Crystal; Space group; System; Functional; Remark; Result; measured
BaSrZnAl; R3m, rhombohedral; -; r2SCAN+rVV10; -; "plasma energy 2.39 eV; v_F,rms 3.62 ×10⁵ m/s; figure of merit ρ_0λ 34.9 ×10⁻¹⁶ Ω m²; ħω_p,min 1.58 eV; ω_p,max 2.70 eV; ρλ product along the best axis 28.3 ×10⁻¹⁶ Ω m²"; -
BaCa2MnPHF4; R3m, rhombohedral; -; HSE06; -; "computed minimum direct energy gap 2.74 eV; ρ_calc 3.73 g/cm^3; energy above the lowest-energy combination of other phases 84 meV/atom"; -
Rb3CuO3; P-1, triclinic; -; r2SCAN; -; "Bader volume averaged over Rb sites 25.0 Å3; Bader volume averaged over Cu sites 12.2 Å3; Bader volume averaged over O sites 16.0 Å3"; -
AcBi3S6; P21/m, monoclinic; V_{S} center, 2e site (0.1, 0.25, 0.93); DD-RSH-CAM; further charges may be stable; "(+2/0) CTL above the VBM 1.23 eV; (+2/0) CTL below the CBM 0.87 eV"; -
Zr8SiC3; R-3m, rhombohedral; lattice parameters set to Ti8SiC3 values; PBEsol; -; "reflectivity at 589 nm 51.04 %; refractive index n (λ = 589 nm) 2.961; 589 nm extinction coefficient 2.916; refractive index n (λ = 193 nm) 1.706; 193 nm extinction coefficient 2.288"; -
La2LuRhO6; P21/c; -; r2SCAN; -; energy separation between the two highest valence bands 0.00 eV; -
orthorhombic RhGe; -; -; r2SCAN; -; heat of formation -0.6 eV/atom; formation enthalpy = -113.8 kJ/mol (direct synthesis calorimetry)
TaZn3Ga3; R-3m, rhombohedral; -; r2SCAN; -; "unscreened plasma energy of the conduction electrons 5.81 eV; minimum Drude plasma frequency over polarization directions 5.05 eV; lowest bulk plasmon energy 14.40 eV; solar energy absorption of an opaque layer 44 %; visible light transmittance of a 10 nm film 27 %; width of the energy range where the principal components of Re ε differ in sign 0.00 eV"; -
CdPdF6; R-3, rhombohedral; temperature: 300 K; r2SCAN; -; "lattice thermal conductivity 2.8 W/mK; phonon thermal conductivity of the isotopically pure crystal 2.8 W/mK; phonon thermal conductivity for a grain size of 100 nm 2.2 W/mK; thermal diffusivity of the lattice 1.1 mm²/s; isochoric heat capacity per unit volume 2.54 MJ/(m³ K); anharmonic phonon line width in % of frequency (heat-capacity-weighted average) 4.0"; -
chalcopyrite MgSiAs2; I-42d, tetragonal; self-trapped electron; r2SCAN; no self-trapped carrier was found; polaron binding energy 0.00 eV; -
Ba6Te5S; C2/m, monoclinic; -; r2SCAN+rVV10; -; "Ba rms displacement from equilibrium along a, ⟨u_a²⟩^(1/2), at 298 K 0.115 Å; Ba rms displacement from equilibrium along b, ⟨u_b²⟩^(1/2), at 298 K 0.115 Å; square root of the c-axis mean-square displacement (MSD) of Ba at 298 K 0.115 Å; Te rms displacement from equilibrium along a, ⟨u_a²⟩^(1/2), at 298 K 0.114 Å; Te rms displacement from equilibrium along b, ⟨u_b²⟩^(1/2), at 298 K 0.114 Å; square root of the c-axis mean-square displacement (MSD) of Te at 298 K 0.114 Å"; -
FePt2Zn; P4/mmm, tetragonal; -; r2SCAN; -; "11 component of the elastic stiffness tensor in Voigt notation 349 GPa; 12 component of the elastic stiffness tensor in Voigt notation 112 GPa; 13 component of the elastic stiffness tensor in Voigt notation 167 GPa; 33 component of the elastic stiffness tensor in Voigt notation 272 GPa; 44 component of the elastic stiffness tensor in Voigt notation 98.5 GPa; 66 component of the elastic stiffness tensor in Voigt notation 61.1 GPa"; -
NaAs; P212121, orthorhombic; -; HSE06; -; computed band-gap energy 1.2 eV; -
NdNi2B2C; I4/mmm, tetragonal; -; r2SCAN; -; "N_5d(E_F) of Nd in states/(eV·Nd atom) 0.43; N_3d(E_F) of Ni in states/(eV·Ni atom) 0.56; N_2p(E_F) of B in states/(eV·B atom) 0.18; N_2p(E_F) of C in states/(eV·C atom) 0.064"; -
CuGa3As2Te2; P-4m2; interstitial H; r2SCAN+rVV10, against HSE06's band edges; -; "depth of the deepest CTL from the closest band edge 0.46 eV; position of the defect's donor level below E_CBM 0.46 eV; acceptor ionization energy 0.47 eV; formation energy of interstitial H⁺ with the Fermi level at the valence band maximum 1.52 eV"; -
Ba4O3; P-43m, cubic; (111) in-plane biaxial strain of +3.6%; PBEsol; -; lowest zone-center optical phonon frequency (negative if imaginary) 75.88 cm^-1; -